First-principles data

When GdYS$_{3}$ in Cmcm, orthorhombic is calculated with r²SCAN+rVV10, the calculated band gap is 0.97 eV.

When Tl$_{2}$Hg$_{3}$Se$_{3}$S in C2, monoclinic is calculated with HSE06 hybrid DFT, the calculated band gap is 1.87 eV.

When BaCrI$_{4}$ in I4/mcm, tetragonal is calculated with DFT (PBE), the calculated band gap is 1.36 eV.

We ran HSE06 hybrid DFT on Sr$_{4}$Sb$_{2}$O in I4mm, tetragonal and found that its calculated band gap is 1.55 eV.

When Pb$_{2}$SnF$_{6}$ in Imm2, orthorhombic is calculated with DFT (PBE), the calculated band gap is 3.55 eV.

When DyLiSiO4 in #62 is calculated with r2SCAN meta-GGA (remark: 4f levels left out), the calculated band gap is 5.51 eV.

We ran r2SCAN meta-GGA on Li$_{4}$OsH$_{6}$ in R$\bar{3}$c, rhombohedral and found that its calculated band gap is 3.18 eV.

When LiHF$_{2}$ in R$\bar{3}$m, rhombohedral is calculated with r²SCAN+rVV10, the calculated band gap is 9.14 eV.

We ran GW (G₀W₀@PBE) on B3 ZnO (-3% uniaxial deformation along [111]) and found that its calculated band gap is 1.78 eV. As measured, unstrained ZnO (zinc blende, F-43m) has a band gap of 3.27 eV.

When MnAu$_{2}$ (001) in I4/mmm, tetragonal (13.0 Å thin film) is calculated with DFT (PBE), the calculated band gap is 0.00 eV.

When InGaPAs in Cm, monoclinic is calculated with B3LYP, the calculated band gap is 1.11 eV.

We ran PBE0 on MoSeTe in P3m1, trigonal (ordered P3m1 structure with 14% unlike-atom pairs) and found that its calculated band gap is 1.16 eV.

We ran PBE0 on zinc-blende AlAs in F-43m and found that its calculated band gap is 2.80 eV. Experiment gives AlAs (F-43m) a band gap of 2.16 eV (298 K).

When Ag3LuTe3 in R-3c is calculated with HSE06 hybrid DFT, the calculated band gap is 0.91 eV.

When Na$_{2}$ZnS$_{2}$ in Ibam, orthorhombic is calculated with HSE06 hybrid DFT, the calculated band gap is 3.63 eV.

We ran HSE06@PBE on WMoSTe$_{3}$ in P3m1, trigonal (+2% axial strain along [1$\bar{1}$00] at fixed cross-section) and found that its calculated band gap is 0.71 eV.

We ran HSE06 hybrid DFT on BN in Fmm2, orthorhombic and found that its calculated band gap is 4.67 eV. In experiments on BN (hexagonal, P63/mmc), the band gap is 6.4 eV (approximate).

When SrLa$_{2}$O$_{4}$ in Pnma, orthorhombic is calculated with DD-r²SCANH with spin-orbit coupling, the calculated band gap is 5.60 eV.

When Cd4Te3Se in Pmm2 is calculated with HSE06 hybrid DFT, the calculated band gap is 1.39 eV.

We ran HSE06 hybrid DFT on WSi$_{2}$As$_{2}$P$_{2}$ in R3m, rhombohedral and found that its calculated band gap is 0.54 eV.

We ran evGW0 on ZnBe(CN2)2 in C222 and found that its calculated band gap is 5.68 eV.

We ran r²SCANh on TlVCl3 in P63/mmc and found that its calculated band gap is 3.27 eV.

When CdICl in P3m1, trigonal is calculated with r²SCAN+rVV10, the calculated band gap is 2.46 eV.

When LuSeF in P6$_{3}$/mmc, hexagonal is calculated with HSE06 hybrid DFT, the calculated band gap is 2.72 eV.

We ran HSE06@PBE on hexagonal LaBr$_{3}$ and found that its calculated band gap is 5.54 eV. Experiment gives it a band gap of 5.9 eV.

When NiCuAl$_{2}$ in R3m, rhombohedral is calculated with DFT (PBEsol), the calculated band gap is 0.00 eV.

When CsCl-type NH$_{4}$F is calculated with HSE06 hybrid DFT, the calculated band gap is 8.93 eV.

When BiPa$_{4}$Te$_{3}$ in Im$\bar{3}$m, cubic is calculated with r2SCAN meta-GGA, the calculated band gap is 0.00 eV.

We ran r²SCAN+U on Cs$_{2}$MoTcCl$_{9}$ in R3m, rhombohedral and found that its calculated band gap is 1.49 eV.

When diamond-cubic Ge in Fd-3m is calculated with HSE06 hybrid DFT, the calculated band gap is 0.16 eV.

When Cs$_{2}$RbI$_{3}$ in C2/m, monoclinic is calculated with HSEsol, the calculated band gap is 4.82 eV.

We ran HSE06 hybrid DFT on Mg$_{2}$AlF$_{7}$ in Cm, monoclinic and found that its calculated band gap is 8.61 eV.